{"formula": "chromium triiodide", "sg": "Pm-3m", "xc": "optB86b-vdW+U", "average DOS within approximately ±0.2 eV of the Fermi level [states/eV per atom]": 1.489, "Fermi velocity averaged over the Fermi surface [10⁵ m/s]": 2.763, "spin polarization near EF [%]": 11.90, "largest local spin magnetic moment μ_spin [μ_B]": 4.507, "observed": "CrI3 (R-3): ordered moment 3 μB (for Cr, 4 K, neutron powder diffraction)"}
{"formula": "La4PPtS2", "sg": "P2/m", "xc": "r2SCAN+rVV10", "calculated bandgap [eV]": 0.00}